Calculated properties

formula, symmetry, case, functional, remark, result, observed
CsNbO3, "R3m, no. 160", -, vdW-DF-cx, -, mean electron mass 1.69 m_e, -
Y4AsS3, "I4/mmm, no. 139", -, DFT-r2SCAN, -, bulk modulus 94 GPa, -
Ag3SiTe4, "I-42m, no. 121", -, DFT-HSE06, -, density of states within about 0.4 eV of the Fermi level 0.472 states/eV per atom, -
Lu2Co2Al, "Immm, no. 71", (112) surface plane, DFT-r2SCAN, -, work function 3.80 eV, -
Cs4Os2OCl10, "Pbca, no. 61", 189Os Mössbauer spectrum, r2SCAN+rVV10, -, isomer shift against a source of ¹⁸⁹Ir (Os) 1.03 mm/s, -
"amorphous Ti–Zr–W–B alloy (32 at.% Ti, 26 at.% Zr, 24 at.% W and 18 at.% B)", -, -, DFT-r2SCAN, a learned potential made the glass, Kubo-Greenwood resistivity at 300 K 180 μΩ cm, -
InAsO3, "R3m, no. 160", -, r2SCAN shifted to the HSE06 gap, -, onset of direct absorption at 1 per μm 5.29 eV; theoretical onset above band gap 1.00 eV; onset of direct absorption at 10 per μm 5.52 eV; direct absorption at 589 nm 0.00 per μm; efficiency of an ideal solar cell 0.5 μm thick by direct absorption 0.0 %, -
BaYAuS3, Cmcm, Y vacancy, DFT-HSE06, "By its imaginary polar vibration the perfect crystal would distort at 0 K, and these numbers are for the undistorted form", transition level above valence band (-2/-3) 0.56 eV; transition level below conduction band (-2/-3) 1.92 eV, -
angelellite (Fe4O3(AsO4)2), -, "(10-2) surface plane, O termination above O, from the bulk band edges", r2SCAN+U, -, surface electron affinity 5.03 eV, -
Rb4KCd3F12, "Im-3m, no. 229", -, DFT-r2SCAN, -, field gradient's asymmetry (Cd) 0.00, -
HP2-SiS2, "P21/c, no. 14", "interchange of one S atom and one Si atom, charge: 0", DFT-r2SCAN, "ends as another defect, in which an exchanged atom lies far from the site that it was given", energy to exchange two nearby atoms 4.82 eV, -
Ti3MoRu2, "P4/mmm, no. 123", "(101) surface plane, 11.6 Å slab", DFT-HSE06, -, work function 3.74 eV, -
Be5Ti, P6/mmm, -, DFT (LDA), -, energy of formation -0.20 eV/atom, -
C6H7N3O, C2/c, -, r2SCAN+rVV10, -, electron mass (along b) 1.9 m_e; electron mass (at 24° from [10−1]) 3.8 m_e; electron mass (at 5° from [101]) 9.7 m_e, -
Y2Mn2Ga2C, "C2/m, no. 12", -, DFT-r2SCAN, "metallic, and in good metals electrons carry most of the heat", bulk over shear modulus 1.37; longitudinal sound speed 5.32 km/s; transverse sound speed 3.23 km/s; mean sound speed 3.57 km/s; Debye temperature 409 K; minimum lattice thermal conductivity 0.97 W/(m K), -
YPt2Zn2, I4/mmm, -, DFT-r2SCAN, -, mean Bader charge (Y) 1.87 e; mean Bader charge (Pt) -1.35 e; mean Bader charge (Zn) 0.42 e, -
EuZnSi, "P63/mmc, no. 194", "(10-10) surface plane, half a layer of Eu termination above ZnSi", DFT-r2SCAN, -, work function 2.26 eV, -
Lu3NiGa5, "P-62m, no. 189", -, DFT-r2SCAN, -, phonon energy below which half of the resistivity at 77 K lies 14 meV, -
Ca3Au5, "P-62m, no. 189", -, DFT-r2SCAN, -, states at the Fermi level 0.30 per eV per atom, -
NaAuBaTeSe, P2, -, r2SCAN+D3(BJ), -, theoretical smallest direct gap 2.548 eV, -
Ba3Fe2NpO9, P-3m1, -, DFT-HSE06, -, theoretical least direct gap 3.73 eV, -
RbPrSe2, "R-3m, no. 166", external pressure of 2 GPa, CHGNet 0.3.0 (machine-learned potential), -, volume 32.0 Å³/atom, "RbPrSe2 (R-3m) at ambient pressure: volume 32.34 Å³/atom (153 K, diffraction)"
HfAg5, "P4/mmm, no. 123", "biaxial ε∥ = -1%, (001) plane", DFT-r2SCAN, -, lattice constant a 2.932 Å; lattice constant c 12.46 Å; density 11.13 g/cm³; mean distance to the nearest neighbour 2.906 Å; shortest distance from Ag to its first shell of neighbours 2.895 Å; longest distance from Ag to its first shell of neighbours 3.001 Å, -
BaSr2AlO4F, I4/mcm, -, DFT-HSE06, -, theoretical band gap 6.12 eV, -